Simulation summary

Task: estimate the r2SCAN+U ΔSCF, scaled to measurement result for CaLuAlO4 (space group Pnma, No. 62) (site: Lu).
Answer: estimated energy of the first Ce³⁺ 4f–5d absorption band 3.13 eV

Task: estimate the PBEsol ΔSCF, scaled to measurement result for Sr2Si5N8 (space group Pnma, No. 62).
Answer: estimated energy of the first Ce³⁺ 4f–5d absorption band 2.99 eV